[r2SCAN+rVV10] trigonal MgCd2S3 (space group No. 164): density = 4.98 g cm⁻³, cohesive energy = 3.33 eV per atom
[r²SCAN] cubic Sc2PdAu (space group No. 225): average volume per atom = 18.6 A^3/atom
[r²SCAN] monoclinic BaCu2O3 (space group No. 15): net spin moment = 0.00 Bohr magnetons per atom
[r²SCAN] L11 PtCu, at 6 GPa: volume change = -2.543 %
[PBE0@PBE] rock-salt LiI: theoretical smallest direct gap = 6.185 eV [observed: optical gap 5.94 eV (lowest exciton peak)]
[r2SCAN+rVV10] hexagonal Ba2(NO3)(OH)3 (space group No. 189): density = 4.14 g cm⁻³, E_compound − E_competing phases = -10 meV/atom, cohesive energy = 4.49 eV per atom
[r²SCAN] rhombohedral NaTaO3 (space group No. 161): electronic part of the relative permittivity (ε_el) = 4.61, lowest optic-mode frequency ω_opt,min = 77 cm-1, maximum zone-center phonon frequency with LO-TO splitting = 953 cm-1, ν(Na) for oscillation in unison with its own images = 180 cm-1
[GGA-PBEsol] cubic Ba3TiAu4 (space group No. 217): enthalpy of formation = -0.35 eV per atom
[r²SCAN] orthorhombic MgNiSn (space group No. 62): density = 6.05 g cm⁻³, E_compound − E_competing phases = -12 meV/atom, cohesive energy = 3.48 eV per atom, Fermi-level density of states = 0.40 per eV per atom
[GGA-PBEsol] SnS (space group Fm-3m), on the lattice of PbS: theoretical E_gap = 0.00 eV [observed: unstrained SnS (orthorhombic, Pnma): band gap 1.08 eV]
[GGA-PBE] half-Heusler TaPtGa: theoretical E_gap = 0.99 eV
[PBEsol, at 300 K with vibrations] monoclinic Cu3Si5P8 (space group No. 5): V(300 K) from PBEsol including phonons = 17.74 A^3/atom
[r2SCAN+rVV10] monoclinic FeNb2S4 (space group No. 9): density = 5.13 g cm⁻³, E_compound − E_competing phases = 40 meV/atom, cohesive energy = 5.52 eV per atom
[r2SCAN+rVV10] tetragonal Ca2Eu2Bi2O (space group No. 139): theoretical E_gap = 0.00 eV
[r²SCAN] orthorhombic KMgCl3 (space group No. 62): density = 2.34 g cm⁻³, E_compound − E_competing phases = 9 meV/atom, cohesive energy = 3.50 eV per atom [observed: density 2.34 g/cm³ (orthorhombic perovskite, single crystal, direct density measurement)]
[r²SCAN] hexagonal TlSr(CO3)F (space group No. 187): average volume per atom = 16.5 A^3/atom
[HSE03] defect chalcopyrite CdGa2S4 (space group No. 82), at 1.5 GPa: theoretical E_gap = 3.25 eV [observed: CdGa2S4 (defect chalcopyrite, I-4) at ambient pressure: band gap 3.44 eV (298 K)]
[HSE] monoclinic BaSr3P2Br2 (space group No. 8): theoretical E_g^dir = 2.26 eV
[r2SCAN+rVV10] orthorhombic NaPd3H2 (space group No. 65): density = 8.48 g cm⁻³, cohesive energy = 3.38 eV per atom, Fermi-level density of states = 0.24 per eV per atom
[r²SCAN] cubic NaPdH3 (space group No. 221): enthalpy of formation = -0.30 eV per atom
[r²SCAN] hexagonal U2Fe3Si (space group No. 194): density = 12.42 g cm⁻³, E_compound − E_competing phases = -16 meV/atom, cohesive energy = 5.15 eV per atom, Fermi-level density of states = 1.11 per eV per atom
[GGA-PBEsol] Ge5Si2C (space group P3m1): unit cell dimension a = 3.782 angstrom, c lattice constant = 12.54 angstrom
[r2SCAN, for the best-conducting or the mean polarisation] cubic Na2CdPb (space group No. 216) (remark: above a zero of ε1 at 0.42 eV that is too damped to count): first plasmon energy E_p (best-conducting or mean polarisation) = 9.15 eV
[r²SCAN] niccolite (NiAs), at 15 GPa: ρλ figure of merit for basal-plane transport = 9.059 10⁻¹⁶ Ω m², ρ_0λ along c = 7.753 10⁻¹⁶ Ω m²
[r2SCAN+U] tetragonal KFeThO4 (space group No. 129): net spin moment = 0.00 Bohr magnetons per atom
[r2SCAN, for the best-conducting or the mean polarisation] TiNiSb (space group F-43m): first plasmon energy E_p (best-conducting or mean polarisation) = 15.93 eV
[r²SCAN] tetragonal BaPdC2 (space group No. 129): density = 4.91 g cm⁻³, E_compound − E_competing phases = 105 meV/atom, cohesive energy = 5.58 eV per atom
[GGA-PBEsol] TiTaRu2 (space group P4/mmm): compression modulus = 252 GPa
[r2SCAN+rVV10] PaBO4 (space group I41/a): density = 8.55 g cm⁻³, E_compound − E_competing phases = 128 meV/atom, cohesive energy = 7.31 eV per atom
[HSE06@PBE] Cs2AgInCl6 double perovskite (space group No. 225), with the lattice vectors of Cs2AgBiCl6: theoretical smallest direct gap = 2.400 eV
[r²SCAN] orthorhombic MnRhGe (space group No. 62): shear modulus = 55 GPa, elastic modulus = 146 GPa
[GGA-PBE] orthorhombic Ca2Pt2Ge (space group No. 71): net spin moment = 0.00 Bohr magnetons per atom